Computed values

PbFeO4B (Pnma, No. 62) | PBE+D3, Reuss's bound, as under hydrostatic pressure (remark: D3 may have made this false) | bulk modulus 56 GPa
Zn2Au2Mg2Ca (R-3m, No. 166) | r2SCAN | colour CIELAB (L*) 89 | colour CIELAB (a*) -4 | colour CIELAB (b*) 21 | colour CIELAB (C*) 21
Pd5Fe3 (Cmmm, No. 65) | r2SCAN | elastic constant (C11) 247 GPa | elastic constant (C12) 144 GPa | elastic constant (C13) 155 GPa | elastic constant (C22) 238 GPa | elastic constant (C23) 154 GPa | elastic constant (C33) 228 GPa
Rh2TaSr (P4/mmm, No. 123) | r2SCAN | mean Bader basin volume (Sr) 18.1 Å³ | mean Bader basin volume (Ta) 13.4 Å³ | mean Bader basin volume (Rh) 23.2 Å³
YNiSb (F-43m) | r2SCAN | formation energy -1.00 eV/atom
Ti2Ir3In (P4/mmm) | r2SCAN | elastic constant (C11) 377 GPa | elastic constant (C12) 110 GPa | elastic constant (C13) 155 GPa | elastic constant (C33) 315 GPa | elastic constant (C44) 82.8 GPa | elastic constant (C66) 76.4 GPa
bis(thiourea) cadmium thiocyanate (Cd(CH4N2S)2(SCN)2) (P-1, No. 2), valence-band holes | HSE06 + SOC (remark: The holes are so heavy that they may hop rather than move in bands, which the calculation assumes) | highest power factor over relaxation time (900 K) 16 ×10¹⁰ W/(m K² s)
In5Rh6Mn (Cmmm, No. 65) | r2SCAN | density 10.7 g/cm³
Mo2MgO5 (Cmcm, No. 63) | r2SCAN+U | largest spin moment within a sphere 1.01 μB | best other order less best altermagnet -31 meV per magnetic atom
Y3LaS6 (P2_1/m, No. 11), at 600 K | r2SCAN | lattice thermal conductivity (a) 1.4 W/(m K) | lattice thermal conductivity (b) 2.3 W/(m K) | lattice thermal conductivity (c) 1.7 W/(m K)
Ag2MgSnS4 (P-42m), Sb on Sn's site | r2SCAN with HSE06 band edges | transition level above valence band (+1/0) 0.92 eV | transition level below conduction band (+1/0) 0.68 eV | transition level above valence band (0/-1) 1.33 eV | transition level below conduction band (0/-1) 0.26 eV
AlZnScGe2 (P3m1, No. 156) | r2SCAN | mean Bader charge (Sc) 1.59 e | mean Bader charge (Zn) 0.23 e | mean Bader charge (Al) 1.82 e | mean Bader charge (Ge) -1.82 e
Al2Pd8Fe (C2/m, No. 12) | r2SCAN + SOC | spin magnetisation 0.28 T
Mg2NaKSb2 (P4mm, No. 99) | r2SCAN+rVV10 | hole mass (in the ab plane) 0.40 m_e | hole mass (along c) 11 m_e
GaAgGeSe4 (I-4, No. 82) | HISS | calculated band gap 2.62 eV [experiment: Ag0.5Ga0.5Ge0.5Se2 (alloy, I-42d): band gap = 1.86 eV]
ordered Ba0.5Sr0.5F (R-3m, No. 166), +3% biaxial strain in the (0001) plane | PBEsol | volume 28.5 Å³/atom
I41/amd ScPO4(100) on P63/mmc MoSe2(0001) | r2SCAN+rVV10 | work of separation 0.338 J/m² | shortest distance across 3.09 Å | interface dipole 0.125 eV
CuPrSe2 (P2_1/c, No. 14) | r2SCAN | electronic permittivity 9.83 | ionic permittivity 9.70 | refractive index 3.13 | birefringence 0.196 | reflectance below the gap 0.267 | electronic polarisability 16.3 Å³ per formula unit
KAu (Cmcm) | optB88-vdW (remark: doubtful: the gap is so narrow that the bands may be crossed or inverted) | calculated smallest direct gap 0.191 eV
Cd2ZnS3 (Cmc21) | r2SCAN | magnetic moment 0.00 μB/atom
Al5Ag6 (Cm, No. 8) | r2SCAN | calculated band gap 0.00 eV
yttrium orthoaluminate perovskite, v_{Y} center, in the growth that favours it most | r2SCAN with HSE06 band edges | formation energy with Fermi level at valence band top (charge +3) 4.40 eV | formation energy with Fermi level at valence band top (charge +1) 4.71 eV | formation energy with Fermi level at valence band top (charge -2) 8.21 eV | formation energy with Fermi level at valence band top (charge -3) 10.28 eV
Bi3LaGe3Se3S9 (R3c, No. 161), temperature: 300 | r2SCAN | lattice thermal conductivity along c at 300 K by the Boltzmann equation in r2SCAN 0.42 W/(m K)
PuKCs2Cl6 (P2_1/c, No. 14) | r2SCAN+rVV10 | sizes of spin moments (with spin-orbit coupling, Pu) 4.53 μB
TaNi4IrBi2 (P4/mmm), (001) surface, no spin | r2SCAN | surface energy 0.04 J/m2
Au2CuSn (R3m) | HSE06 | lowest optical phonon at the zone centre (negative if imaginary) 69.64 cm⁻¹
HfY3Rb3Se8 (R-3m, No. 166) | r2SCAN+rVV10 | distance to the next valence band 0.00 eV
stannite InZn2CuS4 | r2SCAN | isochoric specific heat at 298 K 0.415 J/(g K)
dicesium neptunyl tetrachloride (Cs2NpO2Cl4) (C2/m, No. 12) | HSE06 | sizes of the largest moments within atomic spheres (Np) 0.81 μB
LiCl (P63/mmc), (10-10) surface, 12.3 Å film | HSE06 | calculated smallest direct gap 6.964 eV [experiment: bulk LiCl (rock salt, Fm-3m): band gap = 9.4 eV (mostly low-temperature values)]
GeNbTe6 (Pm, No. 6) | r2SCAN+rVV10 | calculated band gap 0.00 eV
ReNd2C2 (Pnma, No. 62) | r2SCAN | colour CIELAB (L*) 73 | colour CIELAB (a*) -3 | colour CIELAB (b*) 8 | colour CIELAB (C*) 9